Computed values

C17H16INO2 [P21] | r2SCAN+rVV10 | atomic volume 10 Å^3/atom
C2F4 [P21/c], at 2 GPa | r2SCAN+D3(BJ) (remark: doubtful) | directionally averaged hole effective mass (harmonic mean) 3.599 m_0
La5Cu4P4O4Cl2 [I4/mmm, No. 139] | DFT-r2SCAN | minimum P–P interatomic distance 2.25 Å | dNN(Cu–P) 2.34 Å | dNN(La–O) 2.37 Å | dNN(La–P) 3.09 Å | dNN(La–Cl) 3.18 Å
Hf3Pt2CuZn3 [P-62m, No. 189] | DFT-r2SCAN | electric field gradient (EFG) Vzz at copper nuclei 2.16 ×10²¹ V/m² | quadrupole asymmetry parameter for copper 0.00
orthorhombic FeGaO3 | DFT-HSE06 | computed direct band gap 3.85 eV; vs measured: FeGaO3 (rhombohedral, R3c): band gap = 2.26 eV (film, nanostructure, UV-vis absorption)
Ba2NiPtO6 [Fm-3m, No. 225] | r2SCAN+U | bare conduction-electron plasma energy Ep 1.43 eV | energy of the lowest-lying plasmon 0.61 eV | transparency bandwidth above the plasmon resonance 0.04 eV | percentage of solar radiation absorbed by an opaque slab 75 % | daylight transmittance of a 10 nm film 87 % | average interband contribution to Im(ε) in the 800–2500 nm range 6.0
YbCuSb [P63/mmc, No. 194] | DFT-r2SCAN | 5d orbital population per Yb atom (occupied states) 1.9 | 4f orbital population per Yb atom (occupied states) 13.8 | normalized first moment of the occupied Yb 4f projected density of states about EF -0.32 eV | 3d orbital population per Cu atom (occupied states) 9.8 | normalized first moment of the occupied Cu 3d projected density of states about EF -3.64 eV | 5s orbital population per Sb atom (occupied states) 1.4
ScMgNb [P4/nmm, No. 129] | DFT-r2SCAN | electric field gradient (EFG) Vzz at scandium nuclei -0.19 ×10²¹ V/m² | quadrupole asymmetry parameter for scandium 0.00 | unsigned quadrupole coupling constant (QCC) of Sc 1.01 MHz | highest-frequency Sc NQR line 0.216 MHz | electric field gradient (EFG) Vzz at magnesium nuclei -0.33 ×10²¹ V/m² | quadrupole asymmetry parameter for magnesium 0.00
BaGeAs2 [I-42d, No. 122] | r2SCAN+rVV10 | me* 0.36 m_0
BaIrO5 [P-1, No. 2] | DFT-r2SCAN | net spin moment 0.0 μ_B/atom
K2TaNbO6 [Imm2, No. 44] | DFT-PBEsol | frequency of the lowest Γ-point optical mode (negative values denote imaginary frequencies) -29.94 1/cm | ⟨ε∞⟩ 5.588 | long-wavelength index of refraction (isotropic average) 2.364; vs measured: KTa0.5Nb0.5O3 (alloy): refractive index = 2.275 (film, at 488 nm)
ScNbC2(11-20) slab [P63/mmc, No. 194], 6.4 Å film | BLYP (remark: doubtful: it includes the strain energy of another functional's geometry) | surface formation energy 2.3 J/m²
EuGe2(110) slab [Cmmm, No. 65], top layer half a layer of Eu, then Ge | DFT-r2SCAN | surface formation energy 0.7 J/m²
CaGa2P2 [P63/mmc, No. 194], oxygen-for-phosphorus substitution (OP) | r2SCAN with HSE06 band edges (remark: further charges may be stable) | (0/−) level relative to the valence band maximum 0.01 eV | (0/−) level's depth below the conduction band minimum 0.75 eV | (−/3−) level relative to the valence band maximum 0.33 eV | (−/3−) level's depth below the conduction band minimum 0.43 eV
ScAl5N5 [P3m1, No. 156] | DFT-r2SCAN | atomic volume 11 Å^3/atom
Ag6Sn5 [C2/m, No. 12], neutral vacant silver site (VAg) (12-fold site), 33-atom cell | DFT-HSE06 | N(E) within ~0.4 eV of EF 0.314 states/eV per atom
La2Au6Ge3 [P-62m] | DFT-r2SCAN | bulk modulus B0 94 GPa
Ti2Ge3Si [Pmma], at 300 K | DFT-r2SCAN (remark: metallic, and in good metals electrons carry most of the heat; the lattice part leaves out scattering by electrons, so may be too high) | carrier thermal conductivity at 300 K according to the Wiedemann–Franz law 31 W/m·K | lattice thermal conductivity 13 W/m·K | lattice thermal conductivity without isotope scattering 14 W/m·K | lattice contribution to the thermal conductivity with 100 nm grains 8.2 W/m·K | thermal diffusivity of the lattice 5.4 mm²/s | isochoric heat capacity per unit volume 2.42 MJ/(m³ K) | anharmonic phonon linewidth as a percentage of phonon frequency (weighted by heat capacity) 0.67
Er2(SeO3)3 [P-1, No. 2], at 300 K | DFT-r2SCAN | cubic anharmonic force as a percentage of the harmonic force at classical thermal displacements 16 | percentage of the inverse lifetime of heat-carrying phonons due to four-phonon collisions 19 | percentage of lattice thermal conductivity from wave-like tunnelling 16
ZrTaB4 [P6/mmm, No. 191], 2 + 2 superlattice | GAM | atomic volume 9 Å^3/atom
ordered NiTe0.25S0.75 [Pm, No. 6] | optB88-vdW | N(E) within ~0.2 eV of EF 0.732 states/eV per atom
CaGeSeO6 [P312, No. 149], at 600 K | DFT-r2SCAN | median group velocity of heat-carrying phonons along the direction of lowest thermal conductivity 2.2 km/s | median lifetime of heat-carrying phonons along the direction of lowest thermal conductivity 6.0 ps
Cs2Ni3PdF12 [R-3m, No. 166] | r2SCAN+U | E_hull 38 meV per atom | D_calc 4.63 g/cc
Bi2Ni2O5 [C2/m] | r2SCAN+U+rVV10 | atomic volume 14 Å^3/atom
Mn0.5Sc0.5B2 [P6/mmm, No. 191], random alloy | DFT-r2SCAN | ΔHf -0.6 eV atom⁻¹
SrYF5 [C2/c, No. 15] | DFT-r2SCAN | bulk modulus divided by modulus of rigidity 2.59 | longitudinal speed of sound 5.16 km/s | transverse sound velocity 2.60 km/s | average speed of sound 2.92 km/s | T_Debye 364 K | minimum lattice thermal conductivity 1.0 W/m·K
fluorite PaO2 | DFT-r2SCAN | phonon energy at which the cumulative resistivity at 77 K reaches 50% of its total 18 meV
γ-In2Se3 [P61] | r2SCAN + SOC | Seebeck coefficient S of the undoped material at 900 K -767 μV K⁻¹
Re3Si [P42/n, No. 86] | DFT-r2SCAN | modulus of elasticity in shear 120 GPa | Young's modulus 320 GPa
Na2CdGe2Se6 [Cc, No. 9] | r2SCAN+rVV10 | conduction-band density-of-states effective mass 1.2 m_0 | effective density of states for electrons at T = 300 K 3.3e+19 cm^-3 | spacing of the two lowest CBs 0.00 eV | hole effective mass mh* 1.3 m_0 | effective hole mass for density of states calculations 1.4 m_0 | valence band effective density of states Nv at 300 K 4e+19 cm^-3
MgGaAlO4 [P4122, No. 91] | DFT-r2SCAN | atomic volume 10 Å^3/atom
Ta3B2(100) (P4/mbm)/LaPd3(111) (Pm-3m) junction | r2SCAN+rVV10 | work of separation per unit area 3.29 J/m² | minimum interfacial distance 2.19 Å | work function difference (Ta3B2 minus LaPd3) 0.532 eV